Calculated properties

ScAuGe (space group P6_3mc) was studied in DFT-r2SCAN, where its unit-cell parameter a equals 4.324 Å, its c-axis lattice parameter equals 6.912 Å, its theoretical density equals 9.335 g cm⁻³ and its ⟨d_NN⟩ equals 2.676 Å. Experiment gives it a = 4.308 Å (Guinier powder X-ray diffraction).

half-Heusler MgPdSb (space group F-43m) was studied in DFT-PBEsol, where its unit-cell parameter a equals 6.267 Å, its theoretical density equals 6.814 g cm⁻³ and its ⟨d_NN⟩ equals 2.714 Å. In experiments on it, a = 6.283 Å (filled zincblende type).

Within DFT-PBE, Li3FeF6 (lithium hexafluoroferrate) (space group P-31m) is found to have a maximum spin magnetic moment on a single atom of 3.926 μ_B.

LaF3 (space group P63/mmc) was studied in G₀W₀@r2SCAN, where its calculated direct–fundamental quasiparticle gap difference (G₀W₀, electron–hole interaction neglected) equals 0.17 eV.

Ge impurity in strained Si(001) under I (ε = −0.5%, Δμ_I = −0.5 eV) was studied in LDA, where its E_surf equals 0.691 J/m^2, its mean surface stress τ equals -0.0914 N/m, its distance in Δμ to the closest phase boundary equals 0.65 eV and its ΔE (segregation) equals -0.0318 eV.

LiNbCl6 (lithium hexachloroniobate) (space group R-3) was studied in r2SCAN+D4, where its volume equals 23.4 Å³ per atom.

rhombohedral nickel carbide was studied in DFT-PBE, where its magnetic moment per atom equals 0.00 μ_B/atom.

Within rSCAN, a Cu dopant on a Zn site in ordered LiZnAs0.75P0.25 (space group P-43m) (1 out of 8) is found to have a calculated largest spacing between adjacent energy levels near the Fermi level of 1.223 eV and a calculated gap between the highest occupied and lowest unoccupied levels of 0.000 eV.

NiCuAl2 (space group R3m) was studied in PET-OMAD-S (machine-learned potential) (remark: without LO-TO splitting), where its ω_max(Γ) equals 358 cm^-1.

Within r2SCAN+rVV10, Tl3NbSe4 (space group I-43m) is found to have a volume of 30.3 Å³ per atom.

AgPbN (space group P6_3mc) was studied in DFT-PBE (remark: doubtful), where its N(E) within ~0.2 eV of E_F equals 0.115 states/eV per atom.

Within PET-MAD-S 1.6 (machine-learned potential), CaPb2P2 (space group P-3m1) is found to have a bulk elastic modulus of 33 GPa.

Within PET-MAD-S 1.6+D3(BJ) (machine-learned potential), a 2D sheet of GaS (gallium(II) sulfide) (180°-twisted bilayer with S in the hollow position) is found to have an adhesion energy between the two layers of 0.293 J/m^2.

D019 trititanium aluminide (pressure: 3 GPa) was studied in PET-OMAD-S (machine-learned potential) (remark: without LO-TO splitting), where its ω_max(Γ) equals 333 cm^-1.

LiAsO3 (lithium metaarsenate) (space group R-3c) was studied in DFT-PBE, where its conduction-band effective mass equals 0.43 m_e.

A 2D sheet of SbGaSe2Te (space group R3m) (2L) was studied in DFT (LDA) (remark: doubtful: it includes the strain energy of another functional's geometry), where its energy of cleavage equals 0.33 J/m^2.

Within DFT-PBEsol, Na4Ti3OsO12 (space group Pc) is found to have a static relative permittivity of 92.4.

Hf5H3 (space group R-3m) was studied in DFT-r2SCAN, where its smallest principal value of the plasma frequency tensor equals 0.69 eV, its ħω_p (largest principal component) equals 4.06 eV, its resistivity × mean free path (ρλ) equals 19.7 10⁻¹⁶ Ω m², its ρλ along the best axis equals 13.3 10⁻¹⁶ Ω m², its ρ_0λ along the worst transport axis equals 398.9 10⁻¹⁶ Ω m² and its root mean square Fermi velocity equals 4.05 10⁵ m/s.

ordered Ga0.25Al0.75Sb (space group P-4m2) was studied in DFT-PBEsol, where its calculated direct band gap equals 0.829 eV.

Within r2SCAN+rVV10, LuMoN3 (space group Pna2_1) is found to have a volume of 11.6 Å³ per atom.

YRh2Zn3 (space group P6/mmm) was studied in DFT-r2SCAN, where its heat of formation equals -0.59 eV per atom.

Within optB86b-vdW, PbSbO2I (space group I4mm) is found to have a volume of 21.4 Å³ per atom.

A (101)-oriented surface of CsFe2As2 (space group I4/mmm) (10.8 Å thin film) was studied in DFT-PBEsol, where its ⟨d_NN⟩ equals 2.529 Å, its slab thickness between the outermost nuclei equals 9.903 Å and its separation of the closest pair of atoms equals 2.257 Å.

CaGe2 (calcium digermanide) (space group I4/mmm) was studied in optB88-vdW, where its volume equals 25.5 Å³ per atom.